compound & symmetry & method & remark & average volume per atom [Å3/atom] & experiment \\
\hline
rock salt ZrN & Fm$\bar{3}$m & DFT-HSE06 & - & 12 & volume = 11.99 Å³/atom (diffraction) \\
CoCr$_{4}$V$_{5}$ & P4/mmm & DFT-r2SCAN & - & 12 & - \\
Ag$_{2}$Pt$_{3}$ & C2/m & PET-OMAD-S (machine-learned potential) & - & 15 & - \\
CdHgS$_{2}$ & P3m1 & DFT (LDA) & - & 24 & - \\
CaLa2AlO & P4/mmm & DFT-r2SCAN & - & 25 & - \\
OsCa$_{2}$Na$_{3}$O$_{6}$ & C2/m & DFT-r2SCAN & - & 13 & - \\
Sr$_{2}$SeTe & R$\bar{3}$m & DFT-r2SCAN & - & 34 & - \\
CaO$_{2}$ & Pa$\bar{3}$ & TM & - & 13 & - \\
Cu$_{2}$LaCa & P2$_{1}$/m & DFT-r2SCAN & - & 24 & - \\
Pt$_{2}$MnNb & I4/mmm & DFT-r2SCAN & not the ground state & 15 & - \\
Pt$_{5}$PdCo$_{4}$Fe$_{2}$ & Cm & EAM (force field) & - & 13 & - \\
K$_{6}$OTe$_{2}$ & Fm$\bar{3}$m & DFT-HSE06 & - & 34 & - \\
AlZn$_{4}$Pt$_{3}$Sr$_{2}$ & P$\bar{4}$m2 & DFT-r2SCAN & - & 20 & - \\
TlZnSbSe3 & P21/m & r2SCAN+rVV10 & - & 28 & - \\
BaAgGaSn2 & I4mm & optB86b-vdW & - & 26 & - \\
Rb$_{2}$Mg$_{2}$PBi & P4mm & PET-MAD-S 1.6 (machine-learned potential) & - & 31 & - \\